Calculated properties

Zr2Ni3 [Cmce]; r2SCAN; CIELAB lightness 83; CIELAB a* 0.00; CIELAB yellow-blue coordinate b* 5; CIELAB chroma 5
orthorhombic NbRu7 [Fmm2, no. 42]; PBEsol; atomic volume 13.8 Å³ per atom
tetragonal HfPd2NiGe2 [P-4m2, no. 115]; r2SCAN; atomic volume 16.1 Å³ per atom
trigonal Y2H2TeSe [P-3m1, no. 164]; r2SCAN; energy above hull (E_hull) 39 meV/atom; cohesive energy per atom 4.41 eV/atom; ρ 5.88 g/cc; SOC-corrected formation energy -1.458 eV/atom
1L PtTe2/Ti3C2Cl2 interface; r²SCAN+rVV10; rigid work of separation 0.236 J/m²; sheet-to-surface distance 3.60 Å; contact work function 4.53 eV; change in E_vac after adding the 2D layer 0.108 eV
orthorhombic HgS [Pmn21, no. 31], Ga incorporated on the Hg sublattice (Ga_Hg) (4-fold site), on 1 of 12 sublattice sites; rev-vdW-DF2; ΔE_sub -1.00 eV
hexagonal Zr3Co2Ga4 [P-6, no. 174]; r2SCAN; stiffness matrix element C11 223 GPa; stiffness matrix element C12 84.1 GPa; stiffness matrix element C13 112 GPa; stiffness matrix element C33 184 GPa; stiffness matrix element C44 102 GPa
orthorhombic FeAm2SbO7 [Imma, no. 74]; r²SCAN+U; atomic volume 12.8 Å³ per atom
orthorhombic VNi3P3 [Cmc21, no. 36]; r²SCAN+rVV10; ρ 6.23 g/cc; energy above the lowest-energy combination of other phases 47 meV/atom; cohesive energy per atom 4.93 eV/atom; D(EF) 0.31 per eV per atom
Ni6AlSi [P4/mmm]; r2SCAN; worst-axis resistivity scaling figure of merit ρ0 × λ 13.9 ×10⁻¹⁶ Ω m²
Na5NiO4 [Pbca]; r²SCAN+U; atomic volume 13.8 Å³ per atom; vs experiment: volume = 13.64 Å³/atom (diffraction)
orthorhombic Hg2CdSeS2 [Cmc21, no. 36], gap: HSE06, wavelength: 2000, height: 310; MPB, on r²SCAN+rVV10 with the gap of HSE06; smallest centre-to-centre separation of a waveguide pair at λ = 2000 nm 1762 nm
monoclinic HfTa2Sn [P21/m, no. 11]; r2SCAN; ΔEf -0.18 eV/atom
monoclinic Ag2PtF8 [C2/m, no. 12]; r2SCAN; mh* along c 3.1 m0; hole mass along the b-axis 6.5 m0; mh* (⊥ bc plane) 31 m0
eveite Mn2(AsO4)(OH), for T = 300 K; r²SCAN+U; frequency ω at which the normalized cumulative κL of 100 nm grains reaches 50% 57 1/cm; frequency ω at which the normalized cumulative κL of 100 nm grains reaches 90% 159 1/cm
tetragonal Ti7Zn [I4/mmm, no. 139]; r2SCAN; ΔEf -0.02 eV/atom